First-principles data

With r2SCAN, we obtain for Na₃NbO₄ (sodium orthoniobate) (P2/c, no. 13) a K0 of 77 GPa.

With LDA, we obtain for Cl substituting for Se in CdZnSSe (P3m1) (under -1.5% of biaxial strain in the (0001) plane (on the ordered crystal's own axes), 1 in 9) a lattice parameter a of 3.895 Å, a lattice parameter c of 6.798 Å, a ⟨dNN⟩ (dopant site, 4-fold coordination) of 2.598 Å and a relative change in volume per atom of 0.601 %.

Measurements on Mg (P63/mmc) find a resistivity of 4.46 μΩ cm (hcp, 293 K). With r2SCAN, we obtain for hcp Mg (P63/mmc) a room-temperature resistivity of 4 μΩ·cm.

Calculations on Ge₄Ir₆As₄S₉ (Cmc2₁, no. 36) with r2SCAN yield a high-frequency dielectric constant ε∞ used in the polaron model of 12.55, an ε_static (polaron model input) of 16.3 and an average LO phonon energy of 34 meV.

In the lab, VB2 (P6/mmm) shows a volume of 7.82 Å³/atom (diffraction). With PBEsol, we obtain for AlB2-type vanadium diboride (P6/mmm, no. 191) a V/N of 8 Å³/atom.

With r2SCAN+U, we obtain for WGd₂O₆ (P2₁2₁2₁, no. 19) a largest site-resolved magnetic moment of 6.86 Bohr magnetons and a saturation magnetization of 0.00 T.

With PBEsol, we obtain for VZrC2 (P-6m2) a formation enthalpy of -0.3 eV per atom.

With HSE06@PBE, we obtain for B₂NP (I-42d, no. 122) a calculated lowest direct bandgap of 3.331 eV.

Calculations on GaV₃Nb₂ (P6₃/mmc, no. 194) with r2SCAN yield a transport spin polarization (negative if minority spins dominate) of 0.0 %, a lowest intraband plasma frequency over all polarization directions of 3.46 eV, a largest principal plasma frequency of 3.55 eV, a ρ × λ of 11.4 10⁻¹⁶ Ω m², a best-axis ρλ product of 11.1 10⁻¹⁶ Ω m² and a resistivity–mean free path product along the least favorable axis of 12.3 10⁻¹⁶ Ω m².

Calculations on CuAu-ordered Ga2AsP (P-4m2) with LDA yield a V/N of 21 Å³/atom.

Calculations on Au₃CsSe₂ (P-3m1, no. 164) with r2SCAN+rVV10 yield a magnetic moment per atom of 0.0 μB/atom.

With GW (G₀W₀@r2SCAN), we obtain for Ca₂NF (calcium nitride fluoride) (R-3m, no. 166) a calculated electronic band gap of 3.6 eV.

Experiment gives Ga2CaAs2 (trigonal) a density of 4.793 g/cm³ (200 K, calculated from X-ray cell). With r2SCAN+rVV10, we obtain for Ga₂CaAs₂ (R-3m, no. 166) a ρ_calc of 4.83 g/cm3, an energy above the lowest-energy combination of other phases of -22 meV atom⁻¹ and an E_coh per atom of 3.65 eV per atom.

Calculations on Ge3Si3N8 (C2) (+2.4% uniaxial strain along [001]) with HSE03 yield a calculated electronic band gap of 4.2 eV.

Calculations on D88 Zr₅Si₃ with r2SCAN yield a magnetic moment per atom of 0.0 μB/atom.

With revPBE, we obtain for the (001) surface plane of cubic tin monophosphide (22.4 Å slab) (remark: doubtful: it includes the strain energy of another functional's geometry) an E_surf of 0.3 J m-2.

As measured, CdIn2Te4 (I-4) has a = 6.205, c = 12.4 Å (thiogallate) and a density of 5.9 g/cm³ (defect chalcopyrite). Calculations on defect chalcopyrite cadmium indium telluride with PBEsol yield a lattice parameter a of 6.236 Å, a lattice parameter c of 12.42 Å, a ρ_calc of 5.861 g/cm3 and an average nearest-neighbor distance of 2.809 Å.

Calculations on a crystal of ZnTe grown at anion share 0.6 and a temperature of 500 °C, with phosphorus doping of 10^17.5 per cm³ with VASP (PBEsol with hybrid band edges) yield a decimal logarithm of the hole number density per cubic centimetre of 17.42, an acceptor ionization energy EA of 0.0447 eV, a log10 of the compensating charge concentration in cm⁻³ of 12.05 and a dopant supersaturation of 0.0484 eV.

With the RPA on the volume (on PBEsol's orbitals), we obtain for ordered Cs₀.₅Rb₀.₅Au (Fm-3m, no. 225) a V0 (RPA) of 35.54 Å³/atom.

With HSE06, we obtain for InBe₂CuTe₄ (I-4, no. 82) a calculated smallest direct band-gap energy Eg,dir of 1.79 eV.

Calculations on BeICl (Cmmm, no. 65) (temperature: 300, bands: hse06, carriers: holes, doping: 19) with AMSET (r2SCAN's bands fitted to HSE06's, with spin-orbit coupling) yield a p-type Seebeck coefficient S (10¹⁹ cm⁻³, 300 K, AMSET) of 380 uV/K, an AMSET power factor S²σ at optimal hole doping at room temperature of 5.1 μW/(cm K²), an AMSET best-axis power factor S²σ at optimal hole doping at room temperature of 9.9 μW/(cm K²), a ratio of the maximum p-type power factor along the best axis to the worst-axis power factor at the same carrier concentration (AMSET, 300 K) of 37.5 and a peak p-type ZT at room temperature with an assumed lattice thermal conductivity of 0.13.

Calculations on BeHgZnTe3 (P3m1) with PBEsol yield a formation enthalpy of -0.2 eV per atom.

With PBE, we obtain for Al₂CuNi (Imm2, no. 44) an electronic DOS in a window of about ±0.2 eV centered on the Fermi energy of 0.384 states/eV per atom and an average vF of 6.628 10⁵ m/s.

Calculations on ZnLiSbS₄ (I-4, no. 82) with HSE06 yield a calculated electronic band gap of 2.9 eV.